tetragonal Mg12Ni3O16 (I4/mmm, No. 139) by r²SCAN+U -> largest atomic moment 1.52 μB, magnetisation 0.00 T, lead of parallel spins over the best other order -14 meV per magnetic atom
trigonal Rb3K(CO3)2 (P-3m1, No. 164) by r²SCAN -> distance to the next valence band 0.03 eV
monoclinic Ga2O3, defect pair of a Be-for-Ga substitution and the Li interstitial by HSE06 -> binding energy (positive if they attract) (Fermi level at the host's own trapped hole's level) 0.16 eV, binding energy (positive if they attract) (Fermi level at mid-gap) 1.16 eV, binding energy (positive if they attract) (Fermi level at the conduction band's bottom) 1.16 eV, binding energy (positive if they attract) (between neutral defects) 4.14 eV
Ca2SbN3 (C2/c) by r²SCAN -> lowest optical phonon at the zone centre (negative if imaginary) 123.0 cm⁻¹
orthorhombic BaAg2AsTe4 (I222, No. 23) by r²SCAN+rVV10 -> electrons per atom (filled shells, As 4p) 3.0, band centre from the Fermi level (filled shells, As 4p) -4.78 eV, electrons per atom (filled shells, Te 5s) 1.9, band centre from the Fermi level (filled shells, Te 5s) -11.20 eV, electrons per atom (filled shells, Te 5p) 4.6, band centre from the Fermi level (filled shells, Te 5p) -2.74 eV
K2LiBO3 (C2), electrons by r²SCAN + spin-orbit coupling -> Seebeck coefficient at 900 K (doping 1e+18 per cm³) -558 μV/K, Seebeck coefficient at 900 K (doping 1e+19 per cm³) -361 μV/K, Seebeck coefficient at 900 K (doping 1e+20 per cm³) -175 μV/K
monoclinic CuScSe2 (C2/m, No. 12) by r²SCAN -> nearest neighbours (Cu–Se) 2.42 Å, nearest neighbours (Sc–Se) 2.68 Å
C20H20I2N8 (P-1) by r²SCAN+rVV10 -> distance to the next valence band 0.03 eV
MgS0.5625Se0.1875Te0.25/Cd0.9375Mg0.0625S0.9375Te0.0625 interface on a (001) InP substrate by HSE06 + spin-orbit coupling -> electron barrier from the first layer into the second -1.354 eV, hole barrier from the first layer into the second 0.188 eV, calculated first layer's gap 3.049 eV, calculated second layer's gap 1.883 eV
Lu2Ge2O7 (P-1) by r²SCAN -> distance to the next valence band 0.04 eV
P-6m2 NbN(10-11) on P63mc PbI2(0001) [4H polytype] by r²SCAN+rVV10 with HSE06 band edges (remark: this method failed a lab check: a barrier's change between two metals on one substrate) -> hole barrier 1.73 eV
monoclinic K2CaCu6O2(AsO4)4 (C2, No. 5) by r²SCAN shifted to the HSE06 gap -> refractive index at 589 nm (at 46° from b) 1.84, refractive index at 589 nm (at 44° from b) 1.85, refractive index at 589 nm (at 18° from a) 1.90
monoclinic BaAg2Bi2O6 (C2/m, No. 12) by HSE06 -> calculated band gap with spin-orbit coupling 0.00 eV
SrLa2 (I4/mmm) by PBEsol -> density 5.202 g/cm³, mean distance to the nearest neighbour 3.605 Å, lattice constant a 3.736 Å, lattice constant c 16.71 Å, mean distance from the Sr site to its 8 nearest neighbours 3.867 Å
In0.378Al0.622Sb (F-43m), random alloy by HSE06 -> calculated band gap with spin-orbit coupling 1.32 eV, calculated gap bowing 0.24 eV
rhombohedral Sr8AsP3Br4 (R-3m, No. 166) by HSE06 -> calculated band gap 2.15 eV
orthorhombic La2Mg4PtAu (Amm2, No. 38) by r²SCAN -> mean Bader charge (La) 1.22 e, mean Bader charge (Mg) 0.99 e, mean Bader charge (Pt) -3.39 e, mean Bader charge (Au) -3.00 e
tetragonal Zr3TiCu2 (P4mm, No. 99) by r²SCAN -> interband ε2 (0.5 eV) 65, interband ε2 (0.75 eV) 52, interband ε2 (1 eV) 42, interband ε2 (1.25 eV) 35, interband ε2 (1.5 eV) 33, interband ε2 (2 eV) 23
monoclinic Sc2SeS2 (C2/m, No. 12) by r²SCAN -> volume 22.4 Å³ per atom
Tl3NbSe4 (I-43m) by G0W0 from r²SCAN -> electron mass by G0W0, in the lightest direction 1.59 mₑ, electron mass by G0W0, in the heaviest direction 1.59 mₑ
triclinic Rb2Li2SiO4 (P-1, No. 2), (101) facet by r²SCAN -> surface ionization energy 3.74 eV
monoclinic SnF2 (C2/m, No. 12) by r²SCAN+rVV10 -> electron effective mass 0.72 electron masses
rutile TiO2 (P42/mnm, No. 136), Rh-for-Ti substitution by r²SCAN with HSE06 band edges (remark: further charges may be stable) -> zero phonon line (electron capture at charge 0) 2.06 eV, relaxation energy (electron capture at charge 0) 0.52 eV, mean phonon energy (electron capture at charge 0) 80 meV, lower bound on the Huang Rhys factor (electron capture at charge 0) 6.5, classical barrier to nonradiative capture (electron capture at charge 0) 1.14 eV, emission peak if radiative (electron capture at charge 0) 1.54 eV
hexagonal ZrRu3Si2 (P6/mmm, No. 191) by PET-OMat-S (machine-learned potential) -> lowest optical phonon at the zone centre (negative if imaginary) -78.16 cm⁻¹
Mg4ZnSe5 (R3m), interstitial Se by r²SCAN+rVV10 with HSE06 band edges (remark: further charges may be stable) -> unpaired electrons (charge +2) 0.00, unpaired electrons (charge 0) 0.00, unpaired electrons (charge -1) 1, unpaired electrons (charge -2) 0.00
hexagonal LuAuGe (P63mc, No. 186), -2% axial strain in the [1-100] direction by PET-OMAD-S (machine-learned potential) -> volume 19.4 Å³ per atom; vs experimental value: unstrained LuAuGe (P63mc): volume 19.68 Å³/atom (diffraction)
monoclinic ZnB12O14(OH)10 (P21/c, No. 14) by AM05 -> calculated least direct gap 5.93 eV
defect chalcopyrite ZnGa2S4 (I-4, No. 82) by revPBE -> volume 22.4 Å³ per atom
triclinic C16H16N4 (P-1, No. 2) by r²SCAN+rVV10 -> electrons per atom (filled shells, C 2p) 2.7, band centre from the valence band top (filled shells, C 2p) -5.45 eV, electrons per atom (filled shells, H 1s) 0.7, band centre from the valence band top (filled shells, H 1s) -5.85 eV, electrons per atom (filled shells, N 2p) 3.6, band centre from the valence band top (filled shells, N 2p) -4.78 eV
SrCuNb2O6F (I-4m2) by r²SCAN -> energy above hull 60 meV/atom, cohesive energy 6.11 eV/atom, density 5.16 g/cm³
orthorhombic NaOH (Pbcm, No. 57) by r²SCAN -> field gradient Vzz (Na) -0.33 ×10²¹ V/m², field gradient's asymmetry (Na) 0.20, quadrupole coupling size (Na) 0.836 MHz, highest NQR line (Na) 0.421 MHz, field gradient Vzz (O) 13.8 ×10²¹ V/m², field gradient's asymmetry (O) 0.01
monoclinic GeSiS3 (P21/c, No. 14), Si-on-Ge antisite defect, in the growth regime where the defect forms most readily by r²SCAN+rVV10 with HSE06 band edges (remark: further charges may be stable) -> formation energy with Fermi level at valence band top (charge +2) 0.64 eV, formation energy with Fermi level at valence band top (charge +1) 0.73 eV, formation energy with Fermi level at valence band top (charge 0) 1.58 eV, formation energy with Fermi level at valence band top (charge -2) 6.67 eV